Table 6. Ionization energy of some elements
Element	IE (eV)
Pm	5.58
As	9.79